DFT results

* Co6MgY12 (space group Im-3): DFT (r2SCAN) mean net atomic charge of Y from Bader analysis 1.16 e, mean net atomic charge of Mg from Bader analysis -1.53 e, mean net atomic charge of Co from Bader analysis -1.86 e
* Ti3CrC3N (space group Cm), neutral V_N center, 32-atom cell, μ_i = μ_i(pure element): DFT (PBEsol) defect formation enthalpy ΔH_f 1.28 eV
* Fe4Si (space group I4/m): DFT (r2SCAN) minimum Fe–Fe interatomic distance 2.44 Å, Fe–Si nearest-neighbor distance 2.44 Å
* CdAgLaP2 (space group P3m1): rSCAN theoretical energy band gap 0.99 eV
* CuIr3Rh12 (space group P4/mmm): DFT (r2SCAN) color coordinate L* 92, CIELAB red-green coordinate a* -1, CIELAB b* 3, chroma in the CIE L*a*b* colour space 3
* Zr2Ag on BeTe(001): DFT (r2SCAN) specific interfacial energy 0.10 J/m^2
* ordered Sc0.6Ga0.4N (space group R-3m): r2SCAN+rVV10 formation energy -1.44 eV per atom
* Tl2BaTe4 (space group Cccm): hybrid DFT (HSE06) V/N 39.5 Å3/atom
* RhSi3P3 (space group P21), (1 0 0) surface, outermost layer a half layer of Si, subsurface Si2P, from the bulk band edges: hybrid DFT (HSE06) CBM depth below vacuum 4.01 eV
* RhAuBi4 (space group P4/mmm): r2SCAN+rVV10 free-carrier plasma energy without interband screening 5.31 eV, lowest unscreened intraband plasma energy over electric-field directions 5.25 eV, lowest plasmon frequency 13.87 eV, localized surface plasmon resonance quality factor −ε_1/ε_2 at 633 nm 0.19, percentage of solar radiation absorbed by an opaque slab 35 %, VLT (10 nm film) 20 %
* I8BrCl3 (space group P1): rVV10 frequency of the lowest Γ-point optical mode (negative values denote imaginary frequencies) 16.31 cm^-1
* TiCrNiS4 (space group Imma): DFT (r2SCAN) magnetization M 0.28 μB/atom
* β-Sn, (100)-plane biaxial strain: -1.2%: DFT (PBEsol) dimensionless electron–phonon coupling λ_el-ph 0.725, electron MFP at 300 K 9.666 nm; vs measured: unstrained Sn (I41/amd): electron–phonon coupling constant = 0.6 (by McMillan's formula, inverted McMillan formula from Tc and the Debye temperature)
* amorphous Al55Si40B5 oxide: r2SCAN+rVV10 (remark: a learned potential made the glass) specific heat capacity in the harmonic approximation at 100 K 0.250 kJ/(kg K), specific heat capacity in the harmonic approximation at 150 K 0.413 kJ/(kg K), specific heat capacity in the harmonic approximation at 200 K 0.554 kJ/(kg K), specific heat capacity in the harmonic approximation at 250 K 0.672 kJ/(kg K), specific heat capacity in the harmonic approximation at 300 K 0.768 kJ/(kg K), specific heat capacity in the harmonic approximation at 400 K 0.910 kJ/(kg K)
* InLa5Ge2 (space group I4/mcm): DFT (r2SCAN) V/N 31.9 Å3/atom
* InZrAg2 (space group P4mm): DFT (r2SCAN) density of states at the Fermi level 0.58 per eV per atom
* Pt2SrAs2 (space group P21/c): hybrid DFT (HSE06) magnetization M 0.00 μB/atom
* TaHgSr2O6 (space group P-1): r2SCAN+D3 (remark: the magnetic order is undecided) largest atomic magnetic moment 0.19 μB, saturation magnetisation μ_0M_s 0.07 T, abs(P(E_F)) 36 %, energetic preference for ferromagnetism over the lowest-lying alternative ordering 0.0 meV per magnetic atom
* TaHf3As (space group Pm-3m): SOGGA density of electronic states g(E) within roughly 0.2 eV on either side of the Fermi level 0.682 states/eV per atom
* C10H11Cl2NO2 (space group Pc): r2SCAN+rVV10 stiffness matrix element C11 17.2 GPa, stiffness matrix element C12 10.4 GPa, stiffness matrix element C13 8.1 GPa, stiffness matrix element C22 14.1 GPa, stiffness matrix element C23 4.9 GPa, stiffness matrix element C33 34.7 GPa
* Pt9PdSb2 (space group P4/mmm): DFT (r2SCAN) reflectivity (450 nm) 61 %, reflectivity (550 nm) 60 %, reflectivity (633 nm) 61 %, reflectivity (650 nm) 63 %
* AuGdBaS3 (space group Cmcm): hybrid DFT (HSE06) theoretical lowest direct bandgap 2.65 eV, theoretical energy gap including spin-orbit interaction 2.44 eV
* Lu(SeO3)Cl (space group Pnma): DFT (r2SCAN) Se–O nearest-neighbor distance 1.67 Å, Lu–O nearest-neighbor distance 2.15 Å, Lu–Cl nearest-neighbor distance 2.67 Å
* ThMn12-type Fe12La: PET-OMat-S (machine-learned potential) G_Hill 52.83 GPa, E_Hill 129.5 GPa, C11 160.7 GPa, C12 37.98 GPa, C13 38.20 GPa, C33 157.1 GPa